[DFT-PBEsol] PdRh2Sn(100) slab (space group I4/mmm), 6.1 Å film: calculated electronic band gap = 0.00 eV
[r2SCAN+rVV10] KAuTe2 (space group P4/mbm): calculated electronic band gap = 0.79 eV
[DFT (r2SCAN)] Se2Te4Ti3 (space group P-6m2): calculated electronic band gap = 0.00 eV
[hybrid DFT (HSE06)] ordered Sc2S2.5Se0.5 (space group C2/m): calculated electronic band gap = 1.02 eV
[hybrid DFT (HSE06)] As3Eu3OTa (space group Pnma): calculated electronic band gap = 0.55 eV
[DD-RSH-CAM] CuPt-ordered Ga0.5Al0.5As, at 1.5 GPa: calculated electronic band gap = 1.90 eV
[rev-vdW-DF2] BaCuGaPd (space group R3m), +3% biaxial strain in the (0001) plane: calculated electronic band gap = 0.00 eV
[DFT (r2SCAN)] LiPb2IrO6 (space group R3): calculated electronic band gap = 0.00 eV
[hybrid DFT (HSE06)] CoYZn4 (space group F-43m): calculated electronic band gap = 0.00 eV
[optB88-vdW] Cu3S5Sc3Se (space group P31m), on the lattice of Cu3Al3SeS5: calculated electronic band gap = 0.31 eV
[hybrid DFT (HSE06)] B3CsO5 (space group P2_12_12_1): calculated electronic band gap = 7.21 eV [experiment: optical gap = 7.42 eV (absorption edge)]
[GLLB-SC] Cl2Hg (space group Pnma): calculated electronic band gap = 5.15 eV [experiment: band gap = 4.4 eV]
[HSE06+D3(BJ)] Cl2O2Os (space group I4/mmm), sheet, 3 layers: calculated electronic band gap = 0.00 eV
[hybrid DFT (HSE06)] AlCaPt2Sc (space group I-4m2): calculated electronic band gap = 0.00 eV
[DFT (r2SCAN)] AsN2U2 (space group P-3m1): calculated electronic band gap = 0.00 eV
[hybrid DFT (HSE06)] Ga2RhSr6(10-10) slab (space group P-62m), 15.3 Å film: calculated electronic band gap = 0.00 eV
[OFR2] C14H14N4O6 (space group P-1), +2.4% uniaxial strain along [010]: calculated electronic band gap = 1.91 eV
[B3PW91] β-InSe (space group P63/mmc), +2.4% shear strain between [1-100] and [11-20]: calculated electronic band gap = 1.57 eV [experiment: InSe (P63/mmc): band gap = 1.34 eV (as the energy of the lowest free exciton, at 17 K, by optical absorption, on a single crystal)]
[PBEsol+U] CsYS2 (space group R-3m): calculated electronic band gap = 1.96 eV
[B3PW91] baddeleyite-type O2Ti: calculated electronic band gap = 4.07 eV [experiment: O2Ti (anatase, I41/amd): band gap = 3.2 eV]
[hybrid DFT (HSE06)] ErO6RhSr3 (space group R-3c) (remark: 4f levels left out): calculated electronic band gap = 4.10 eV
[hybrid DFT (HSE06)] AlLiO4Ti (space group P4_322): calculated electronic band gap = 4.72 eV
[PBEsol+D3(BJ)] ordered Al0.5Ga1.5Se3 (space group P1), on the lattice of AlGa3S6: calculated electronic band gap = 0.93 eV
[hybrid DFT (HSE06)] Ba4NaS4Si (space group I-4): calculated electronic band gap = 1.91 eV